Computed values

We ran PBEsol on alpha-quartz germanium dioxide (+0.8% [1-100] uniaxial strain) and found that its computed lowest direct bandgap is 3.398 eV. Experimentally, unstrained GeO2 (hexagonal, quartz type, P3121) has a band gap of 6.6 eV.

We ran HSE06 on calcium iodide (Pnma) and found that its computed lowest direct bandgap is 4.810 eV and its directionally averaged hole effective mass (harmonic mean) is 1.464 m_0.

When NaCuF2 (R-3m) is calculated with evGW0@r2SCAN, the computed lowest direct bandgap is 5.496 eV.

We ran HLE16 on Cs3KAg4O4 (P1) and found that its computed lowest direct bandgap is 2.622 eV.

When AgAlCl3Br (P1) is calculated with PBEsol, the computed lowest direct bandgap is 3.558 eV.

When Hf2SnS3Se3 (P3m1) ((0001) biaxial strain, ε_∥ = +3%, ε_⊥ = 0) is calculated with LDA, the computed lowest direct bandgap is 1.042 eV.

We ran HSE06 on NaInAsH (P63mc) and found that its computed lowest direct bandgap is 1.649 eV.

When Cd3HgSe2Te2 (P3m1) is calculated with r²SCAN, the computed lowest direct bandgap is 0.156 eV.

We ran evGW0@PBEsol on AlWN3 (Ama2) and found that its computed lowest direct bandgap is 3.196 eV.

We ran r²SCAN on LuYTl2Te3S (Pm) (at the lattice parameters of LaYTl2Te3S) and found that its computed lowest direct bandgap is 1.614 eV.

We ran PBEsol+SOC on GaAlBAs3 (P3m1) ((0001) biaxial strain, ε_∥ = +3%, ε_⊥ = 0) (remark: doubtful: the gap is so narrow that the bands may be crossed or inverted) and found that its computed lowest direct bandgap is 0.017 eV.

We ran vdW-DF-cx on lanthanum tantalate (I41/a) (biaxial ε_∥ = +3.6%, (001) plane) and found that its computed lowest direct bandgap is 4.602 eV.

We ran HLE17 on Rb4AuI3 (Cmmm) (pressurized to 4 GPa) and found that its computed lowest direct bandgap is 4.111 eV.

We ran HSE06 on CdTiO3 (Pnma) (+0.8% uniaxial strain along [001]) and found that its computed lowest direct bandgap is 3.685 eV and its median of the energy distribution of optical transitions is 6.899 eV. As measured, unstrained CdTiO3 (Pnma) has a band gap of 2.8 eV (powder, diffuse reflectance).

We ran GLLB-SC on Zn4S3Se (Pmm2) and found that its computed lowest direct bandgap is 3.090 eV.

We ran r²SCAN on Cd6Hg2Se5Te3 (P3m1) (remark: doubtful: the gap is so narrow that the bands may be crossed or inverted) and found that its computed lowest direct bandgap is 0.026 eV.